Computed values

| compound | symmetry | case | theory | remark | result | measured |
|---|---|---|---|---|---|---|
| tetragonal Ge1 Mg4 Mn4 Si3 | I4mm, tetragonal | - | TM | not the ground state; doubtful: the cell isn't fully relaxed | mean atomic volume 15.3 Å³ per atom | - |
| monoclinic Ba1 Bi1 Ge1 Pt2 | P2_1/m, monoclinic | - | DFT (r2SCAN) | - | shear modulus 26.8 GPa; E-modulus 73.1 GPa; Poisson's ratio 0.36; crystallographic density Dx 11.4 g/cc; bulk modulus B 88.3 GPa | - |
| Ni3Sn4(001)/strontium titanate (100) interface | - | - | r²SCAN+rVV10 | this method failed a lab check: work of separation | work of separation 1.26 J m⁻² | - |
| monoclinic Bi1 Na1 Te3 Zn1 | P2_1/m, monoclinic | - | r²SCAN+rVV10 | - | hull distance 64 meV atom⁻¹; cohesive energy Ec 2.69 eV atom⁻¹; crystallographic density Dx 5.89 g/cc; DFT+SOC formation energy -0.498 eV atom⁻¹ | - |
| orthorhombic LaInO3 | Pnma | In vacancy | r²SCAN with HSE06 band edges | - | E_ZPL (electron capture, initial charge +1) 3.07 eV; lattice relaxation energy for electron capture by the +1 charge state 2.97 eV | - |
| orthorhombic Bi1 Ca3 Cl3 O3 | Pnma, orthorhombic | at a temperature of 300 K | DFT (r2SCAN) | - | phonon thermal conductivity 0.69 W/m-K; isotopically pure lattice thermal conductivity 0.70 W/m-K; lattice thermal conductivity at a grain size of 100 nm 0.67 W/m-K; thermal diffusivity of the lattice 0.38 mm²/s; isochoric heat capacity per unit volume 1.83 MJ/(m³ K); heat-capacity-weighted relative anharmonic linewidth (% of phonon frequency) 5.8 | - |
| monoclinic Ir1 Rh2 Zn1 | Cm, monoclinic | - | DFT (r2SCAN) | - | colour parameter L* 87; CIELAB a* (+ red, − green) 1; CIE b* 2; C*ab 3 | - |
| tetragonal copper aluminum selenide | P4_2/m, tetragonal | - | DFT (PBEsol) | - | minimum optical phonon frequency ω_min at the Γ point (imaginary modes negative) 35.44 cm-1 | - |
| tetragonal Ba3 Cl1 In1 S4 | I4/mcm, tetragonal | - | HSEsol | - | mean atomic volume 27.2 Å³ per atom | volume = 27.93 Å³/atom (296 K, diffraction) |
| orthorhombic Ir5 Mo2 Pd1 | Amm2, orthorhombic | - | DFT (r2SCAN) | - | DOS at EF with SOC 0.67 per eV per atom | - |
| hexagonal Mn3Ge | P63/mmc | -1.2% biaxial strain in the (11-20) plane | DFT (PBEsol) | without LO-TO splitting | highest-frequency Γ mode without LO–TO splitting 322 cm-1 | - |
| tetragonal Al1 Ru8 | I4/mmm, tetragonal | - | PET-OMat-S (machine-learned potential) | - | minimum optical phonon frequency ω_min at the Γ point (imaginary modes negative) -175.9 cm-1 | - |
| 2D heterostructure MoSi2N4/germanium diiodide | - | - | r²SCAN+rVV10 with HSE06 band edges | this method failed a lab check: barrier for holes | Ev(GeI2) - Ev(MoSi2N4) -0.256 eV | - |
| orthorhombic C2 Fe1 Sc1 | Amm2, orthorhombic | ε_biax = +1.6% in the (001) plane, all other strains zero | DFT (r2SCAN) | - | total magnetic moment per atom 0.42 μB per atom | - |
| trigonal Ba3 Fe2 Ga1 O9 | P-3m1, trigonal | - | r²SCAN+U | - | reflectance (λ = 450 nm) 22 %; reflectance (λ = 550 nm) 19 %; reflectance (λ = 633 nm) 19 %; reflectance (λ = 650 nm) 22 % | - |
| orthorhombic S1 Sb2 Te2 (110) | Pnma, orthorhombic | Te-terminated, with Te, Sb and Sb beneath | r²SCAN+rVV10 | - | calculated band gap at the surface 0.28 eV | - |